When MgB2GeN4 [I-42m] is calculated with GGA-PBEsol, the static dielectric constant is 11.2.
We ran r²SCAN on RaGdF5 [C2/c] and found that its mean combined spin moment of each Gd atom and the polarization it induces is 7 μB.
We ran r2SCAN+rVV10 on BaAuAs [P63/mmc] and found that its σ_abs/V for a small spherical nanoparticle in water at λ = 400–700 nm is 13 μm²/μm³ and its σ_abs/V for a small spherical nanoparticle in water at λ = 700–1350 nm is 2.9 μm²/μm³.
When BaGeF [R-3m] is calculated with SevenNet-l3i5 (machine-learned potential), the lowest optical phonon frequency at Γ (imaginary shown as negative) is 50.84 cm-1.
When R-Nb2O5 is calculated with r²SCAN, the niobium 4d occupation number per atom is 2.5, the mean energy of the filled niobium 4d states measured from the valence band edge is -3.73 eV, the oxygen 2p occupation number per atom is 4.8 and the mean energy of the filled oxygen 2p states measured from the valence band edge is -2.50 eV.
When Y2OSe2 [Ibam] is calculated with r²SCAN, the EFG V_zz (Y) is 7.98 ×10²¹ V/m², the η_Q(Y) is 0.99, the EFG V_zz (O) is -0.68 ×10²¹ V/m², the η_Q(O) is 0.04, the O quadrupolar coupling constant C_Q (absolute value) is 0.419 MHz and the highest ν_NQR(O) is 0.126 MHz.
When Sc2TiO5 [Pnma] is calculated with r²SCAN, the density is 4.71 g cm⁻³ and the atomisation energy per atom is 6.94 eV atom⁻¹.
We ran GGA-PBEsol on K2Te [Fm-3m] (+1.5% uniaxial strain along [001]) and found that its volume is 44.6 Å^3/atom. In the lab, unstrained K2Te (Fm-3m) shows a volume of 45.15 Å³/atom (diffraction).
When AgV2O6H [C2/c] is calculated with HSE, the theoretical E_g is 3.12 eV.
When Ga2Al3BSb4As2 [Cm] is calculated with r²SCAN, the direction-averaged hole mass m_h (harmonic mean) is 0.157 m0 and the alloy formation enthalpy from the Cm parent compounds Ga2Al3BAs6 and Ga2Al3BSb6 is 26.96 meV atom⁻¹.
We ran DFT-LDA on SnGe4Si [P3m1] (remark: doubtful: it includes the strain energy of another functional's geometry) and found that its ΔH_f is 0.06 eV atom⁻¹.
When ScMn6Ge6 [Immm] is calculated with r²SCAN, the electronic density of states at the Fermi level N(E_F) is 0.40 per eV per atom.
We ran r²SCAN on the (311) facet of half-Heusler YPtSb (terminated by Pt over Sb, from the bulk band edges) and found that its CBM depth below vacuum is 4.02 eV.
We ran SevenNet-0 (machine-learned potential) on RuNi2AgAl4 [P4/mmm] and found that its G_H is 33.68 GPa, its VRH-averaged elastic modulus E is 94.25 GPa, its elastic stiffness constant C11 is 220.0 GPa, its elastic stiffness constant C12 is 111.4 GPa, its elastic stiffness constant C13 is 140.5 GPa and its elastic stiffness constant C33 is 178.0 GPa.
When rock-salt MnS (for T = 300 K) is calculated with r²SCAN (remark: These force constants put the top of the spectrum at 303 cm⁻¹, where frozen waves give 320, so the fit is doubtful), the 50% thermal conductivity accumulation frequency is 49 cm-1 and the 90% thermal conductivity accumulation frequency is 171 cm-1.
We ran r2SCAN+rVV10 shifted to the HSE06 gap on Ba3SiS5 [Pnma] and found that its index of refraction for a-polarized light (589 nm) is 2.29, its refractive index n_b at 589 nm is 2.30 and its refractive index along the c axis at 589 nm is 2.27.
We ran r²SCAN on Sb2O3 [Pccn] and found that its B is 21.7 GPa. Experimentally, it has a bulk modulus of 27 GPa (powder, high-pressure X-ray diffraction).
When ordered Sr0.5Ca0.5CuAl3 [Amm2] is calculated with r²SCAN, the volume is 19.6 Å^3/atom.
When Ni2Si(101) (Pnma) grown on CoB(110) (Pnma) is calculated with r2SCAN+rVV10, the work of separation (WoS) is 4.33 J/m2, the shortest nearest-neighbor distance across the interface is 1.90 angstrom and the work function of Ni2Si minus that of CoB is -0.49 eV.
When Ir is calculated with MS2, the net spin moment is 0.00 μB per atom.
We ran r2SCAN+U+rVV10 shifted to the HSE06 gap on Ca2FeO3Br [P4/nmm] and found that its ordinary refractive index at 589 nm is 2.05 and its refractive index along the c axis at 589 nm is 2.00.
When cubanite (CuFe2S3) is calculated with r2SCAN+D4, the incompressibility is 72 GPa. In experiments on it, the bulk modulus is 64 GPa (orthorhombic cubanite, powder, 300 K, XRD volume compression).
We ran DFT-LDA on Ag2CuAsTe4 [I-4] (ε_biax = +2% in the (110) plane, all other strains zero) and found that its DOS near E_F (about ±0.2 eV) is 0.426 states/eV per atom, its elastic strain energy is 8.969 meV atom⁻¹ and its average in-plane stress (tensile positive) is 2.228 GPa.
We ran r2SCAN+rVV10 on InBr2 [Pnna] and found that its B/G is 2.74, its longitudinal acoustic velocity is 2.29 km/s, its shear wave velocity is 1.14 km/s, its average sound speed v_avg is 1.28 km/s, its Debye temperature θ_D is 117 K and its theoretical minimum κ_L is 0.24 W/m-K.
When the CH/WSe2 vdW heterojunction is calculated with r2SCAN+rVV10, the interlayer binding energy is 15.4 meV Å⁻², the interface spacing is 2.81 angstrom and the interface dipole Δ is -0.0763 eV.
We ran r²SCAN on BaAg(CO3)2 [C2/c] and found that its E_hull is 34 meV atom⁻¹, its atomisation energy per atom is 5.37 eV atom⁻¹ and its density is 4.69 g cm⁻³.
We ran GFN1-xTB (tight binding) on ordered Ga0.5Al0.5P [R-3m] (ε_biax = +3% in the (0001) plane, all other strains zero) and found that its elastic strain energy is 13.68 meV atom⁻¹ and its average in-plane stress (tensile positive) is 2.839 GPa.
When SnI2 [C2/m] is calculated with r2SCAN+rVV10, the elastic constant C11 is 24.8 GPa, the elastic constant C12 is 13.9 GPa, the elastic constant C13 is 14.6 GPa, the elastic constant C22 is 35.5 GPa, the elastic constant C23 is 14.6 GPa and the elastic constant C33 is 24.0 GPa.
We ran GGA-PBEsol on ordered Cd0.25Hg0.25Zn0.5S [Cm] (uniaxial strain ε = -1.5% along [010]) (remark: doubtful) and found that its static dielectric constant is 11.5.
We ran r2SCAN+rVV10 on Ca3TeSe2 [P-3m1] and found that its volume is 27.7 Å^3/atom.
We ran PET-OMAD-S (machine-learned potential) on Al3Ga2PAs4 [Imm2] and found that its lowest optical phonon frequency at Γ (imaginary shown as negative) is 62.16 cm-1.
We ran r2SCAN + spin-orbit coupling on Li4Ge [P213] and found that its valence-band spin splitting is 7 meV and its conduction band spin-splitting energy is 9 meV.